DFT results

Formula & Space group & Case & Method & Result & observed \\
\hline
NaVS2 & R3m & - & r2SCAN meta-GGA & constant-volume heat capacity (Cv, 50 K) 16.8 J/(mol K); constant-volume heat capacity (Cv, 100 K) 51.2 J/(mol K); constant-volume heat capacity (Cv, 200 K) 81.6 J/(mol K); constant-volume heat capacity (Cv, 298 K) 90.8 J/(mol K); constant-volume heat capacity (Cv, 600 K) 97.6 J/(mol K); constant-volume heat capacity (Cv, 1000 K) 98.8 J/(mol K) & - \\
HfMo$_{2}$Ga$_{2}$ & P4/mbm & - & r2SCAN meta-GGA & distance to the convex hull 90 meV atom⁻¹; E$_{coh}$ 4.95 eV/atom; DOS at E$_{F}$ 0.37 per eV per atom; band-structure Sommerfeld coefficient γ$_{band}$ 4.30 mJ/(mol K²); mass density 10.47 g/cm³; DFT+SOC formation energy -0.294 eV/atom & - \\
RuAl$_{3}$ & Pm$\bar{3}$n & - & PBEsol+DMFT & electronic specific heat coefficient C$_{el}$/T 3.576 mJ/(mol K²) & - \\
KNa3WO5 & C2/m & - & r2SCAN meta-GGA & lattice vibrational entropy at 50 K 19 J/(mol K); lattice vibrational entropy at 100 K 66 J/(mol K); lattice vibrational entropy at 200 K 160 J/(mol K); lattice vibrational entropy at 298 K 234 J/(mol K); lattice vibrational entropy at 600 K 387 J/(mol K); lattice vibrational entropy at 1000 K 510 J/(mol K) & - \\
TaZnGa2 & I-4m2 & - & r2SCAN meta-GGA & distance to the convex hull 40 meV atom⁻¹; E$_{coh}$ 3.94 eV/atom; DOS at E$_{F}$ 0.26 per eV per atom; band-structure Sommerfeld coefficient γ$_{band}$ 2.44 mJ/(mol K²); mass density 10.36 g/cm³; DFT+SOC formation energy -0.168 eV/atom & - \\
U$_{3}$N$_{5}$ & P$\bar{1}$ & - & PET-OMat, harmonic, on a structure that the potential relaxed and DFT didn't & upper-to-lower edge frequency ratio of the lowest phonon band gap (machine-learning potential, 1 if no gap) 1.27; zero-point vibrational energy (ZPVE) from a machine-learning interatomic potential 53.9 meV atom⁻¹; vibrational entropy at 298 K from a machine-learning potential 185.6 J/(mol K) & - \\
titanium monoboride (TiB) & Pnma & (010) biaxial strain, ε = +2.4% & PBEsol+DMFT & electronic specific heat coefficient C$_{el}$/T 2.810 mJ/(mol K²) & unstrained TiB (Pnma): Sommerfeld coefficient = 2.96 mJ/(mol K²) \\
Pa$_{6}$NpN$_{12}$ & R$\bar{3}$ & - & r2SCAN meta-GGA & lattice vibrational entropy at 50 K 28 J/(mol K); lattice vibrational entropy at 100 K 104 J/(mol K); lattice vibrational entropy at 200 K 268 J/(mol K); lattice vibrational entropy at 298 K 403 J/(mol K); lattice vibrational entropy at 600 K 695 J/(mol K); lattice vibrational entropy at 1000 K 927 J/(mol K) & - \\
TaMoC$_{2}$ & P$\bar{6}$m2 & 1/1 superlattice & PBEsol+DMFT & electronic specific heat coefficient C$_{el}$/T 5.228 mJ/(mol K²) & - \\
SrAgBi & P6$_{3}$/mmc & - & r2SCAN+rVV10 & distance to the convex hull 0.0 meV atom⁻¹; E$_{coh}$ 3.27 eV/atom; DOS at E$_{F}$ 0.01 per eV per atom; band-structure Sommerfeld coefficient γ$_{band}$ 0.06 mJ/(mol K²); mass density 7.58 g/cm³; DFT+SOC formation energy -0.693 eV/atom & - \\
W2SeS3 & Pm & - & r2SCAN+rVV10 & lattice vibrational entropy at 50 K 10.8 J/(mol K); lattice vibrational entropy at 100 K 38.4 J/(mol K); lattice vibrational entropy at 200 K 97.8 J/(mol K); lattice vibrational entropy at 298 K 145.8 J/(mol K); lattice vibrational entropy at 600 K 242.4 J/(mol K); lattice vibrational entropy at 1000 K 317.4 J/(mol K) & - \\
ScWC2 & R-3m & - & r2SCAN meta-GGA & distance to the convex hull 0.0 meV atom⁻¹; E$_{coh}$ 7.28 eV/atom; DOS at E$_{F}$ 0.40 per eV per atom; band-structure Sommerfeld coefficient γ$_{band}$ 3.80 mJ/(mol K²); mass density 9.46 g/cm³; DFT+SOC formation energy -0.459 eV/atom & - \\
tungsten telluride (WTe2) & P$\bar{6}$m2 & - & r2SCAN+rVV10 & constant-volume heat capacity (Cv, 50 K) 25.8 J/(mol K); constant-volume heat capacity (Cv, 100 K) 51.9 J/(mol K); constant-volume heat capacity (Cv, 200 K) 67.5 J/(mol K); constant-volume heat capacity (Cv, 298 K) 71.4 J/(mol K); constant-volume heat capacity (Cv, 600 K) 74.1 J/(mol K); constant-volume heat capacity (Cv, 1000 K) 74.4 J/(mol K) & - \\
Ni3RhCu2 & C2/c & - & r2SCAN meta-GGA & distance to the convex hull 58 meV atom⁻¹; E$_{coh}$ 4.47 eV/atom; DOS at E$_{F}$ 1.00 per eV per atom; band-structure Sommerfeld coefficient γ$_{band}$ 14.16 mJ/(mol K²); mass density 9.81 g/cm³ & - \\
Ni$_{3}$In & P6$_{3}$/mmc & under uniaxial strain of -0.8% in the [1$\bar{1}$00] direction & PBEsol+DMFT & electronic specific heat coefficient C$_{el}$/T 26.756 mJ/(mol K²) & Ni3In (P63/mmc): Sommerfeld coefficient = 51.6 mJ/(mol K²) (with the phonons' share taken from Ni₃Sn, at a low temperature, from the heat capacity, on a sintered polycrystal) \\
Co$_{4}$LiZnGe$_{2}$ & P4/mmm & - & PBEsol+DMFT & electronic specific heat coefficient C$_{el}$/T 8.592 mJ/(mol K²) & - \\